First-principles data

Crystal, Space group, System, Theory, Remark, Result, measured
LaScSi4, Pbam, -, r2SCAN meta-GGA, -, quadrupole coupling size (Sc) 2.18 MHz; highest NQR line (Sc) 0.467 MHz, -
ordered TiBr1.5Cl1.5, "Pm, No. 6", -, r2SCAN+U+rVV10, -, mean field temperature 545 K; Curie Weiss temperature -446 K; magnon bandwidth 307 meV; fastest magnon speed 140 km/s, -
hafnium dioxide (HfO2), "Pa-3, No. 205", at the lattice parameters of PtO2, evGW@r2SCAN, -, calculated smallest direct gap 7.194 eV; median energy of the optical transitions 12.49 eV, "unstrained HfO2 (monoclinic, P21/c): smallest direct gap 5.61 eV (powder, 300 K, diffuse reflectance)"
melt-quenched amorphous Zr2Al2O7, -, interstitial C (C_i), HSE06 hybrid DFT, this method failed its lab check; a learned potential made the glass; often metastable, standard deviation over sites of the transition level above valence band (+1/-1) 0.22 eV, -
"melt-quenched amorphous Ge-Te-Sb-Se (31 at.% Te, 14 at.% Sb and 11 at.% Se, balance Ge)", -, -, r2SCAN+rVV10, a learned potential made the glass; this method failed its lab check; its conductivities tend to be low, Allen-Feldman thermal conductivity at 300 K 0.166 W/(m K); thermal diffusivity at 300 K 0.123 mm²/s, -
Ag4 Se2 Te3, "C2/m, No. 12", -, r2SCAN+rVV10, -, reflectance (450 nm) 34 %; reflectance (550 nm) 37 %; reflectance (633 nm) 38 %; reflectance (650 nm) 40 %, -
Au1 Cu2 Zn2, "C2/m, No. 12", -, r2SCAN meta-GGA, -, states at the Fermi level per eV per atom of its element (Cu 3d) 0.069; states at the Fermi level per eV per atom of its element (Au 5d) 0.051; states at the Fermi level per eV per atom of its element (Zn 3d) 0.006, -
Ca1 Ir2 Si2, "P4/nmm, No. 129", -, r2SCAN meta-GGA, -, colour CIELAB (L*) 78; colour CIELAB (a*) 1; colour CIELAB (b*) 5; colour CIELAB (C*) 5, -
Mn1 S4 Sn1, "P2/m, No. 10", -, r2SCAN+rVV10, -, energy above hull 50 meV/atom; cohesive energy 3.82 eV/atom; density 3.97 g/cm³; formation energy with spin-orbit coupling -0.608 eV/atom, -
C14H10Br2Cu2N4, C2/c, "S on N's site, site 8f at 0.07 0.27 0.09, in equilibrium with the phases into which the crystal would decompose", r2SCAN+rVV10 with HSE06 band edges, further charges may be stable, formation energy with Fermi level in mid gap 1.97 eV, -
Mg3 Sb1, "Pm-3m, No. 221", -, r2SCAN meta-GGA, -, states at Fermi level with spin-orbit coupling 0.37 per eV per atom, -
rock-salt ScN, Fm-3m, -, DFT-LDA, -, volume 10.8 Å³ per atom, volume 11.46 Å³/atom (diffraction)
Ag2 F6 Tc1, "P4_2/mnm, No. 136", -, r2SCAN meta-GGA, -, energy of formation -1.92 eV per atom, -
"AlGaP (Al content 68.75%)–InGaP (In content 31.25%) heterointerface, pseudomorphic on AlP(110)", -, -, HSE06 + spin-orbit coupling, -, electron barrier from the first layer into the second 0.132 eV; hole barrier from the first layer into the second -0.576 eV; calculated first layer's gap 2.233 eV; calculated second layer's gap 1.789 eV, -
Nb3 O6 V1, "P6_322, No. 182", -, MACE-MPA-0 (machine-learned potential), -, volume 12.3 Å³ per atom, -
Cs2LiCrS4, Fddd, -, r2SCAN+rVV10, -, resistivity times mean free path along worst axis 202 ×10⁻¹⁶ Ω m²; spin polarisation of current 100 %, -
Mn3Cr4CmO12, Im-3, -, HSE06 hybrid DFT, -, sizes of the largest moments within atomic spheres (Cm) 6.65 μB; sizes of the largest moments within atomic spheres (Mn) 3.41 μB; sizes of the largest moments within atomic spheres (Cr) 2.44 μB, -
SiTe2, P21/c, -, r2SCAN+rVV10, -, hole density of states mass 0.68 m_e; effective density of valence states at 300 K 1.4e+19 per cm³; distance to the next valence band 0.17 eV, -
C36H42Cr, C2, -, r2SCAN+rVV10, -, shear modulus 5.5 GPa; Young's modulus 14.1 GPa; Poisson ratio 0.27; density 1.32 g/cm³; hydrostatic bulk modulus 10.0 GPa; universal anisotropy index 1.5, -
Cu4 Si4 Ta5, "I4/m, No. 87", -, r2SCAN meta-GGA, "metallic, and in good metals electrons carry most of the heat", bulk over shear modulus 1.82; longitudinal sound speed 5.62 km/s; transverse sound speed 3.17 km/s; mean sound speed 3.52 km/s; Debye temperature 434 K; minimum lattice thermal conductivity 1.1 W/(m K), -
Br5 Ga1 In2 Pb1, "Cmc2_1, No. 36", -, r2SCAN+rVV10, -, mean Bader basin volume (Pb) 25.7 Å³; mean Bader basin volume (In) 31.2 Å³; mean Bader basin volume (Ga) 27.2 Å³; mean Bader basin volume (Br) 35.1 Å³, -
Fe1 Ni2 Te4, "C2/m, No. 12", +3% biaxial strain parallel to (001), DFT (PBEsol), -, lowest optical phonon at the zone centre (negative if imaginary) 51.96 cm⁻¹, -
Sr2CuN2O8, C2/m, -, HSE06 hybrid DFT, doubtful: two programs disagree under PBEsol, calculated band gap 3.21 eV, -
PdAg2, C2/m, -, r2SCAN meta-GGA, -, absorption of a small sphere in water (400 to 700 nm) 24 μm²/μm³; absorption of a small sphere in water (700 to 1350 nm) 5.8 μm²/μm³, -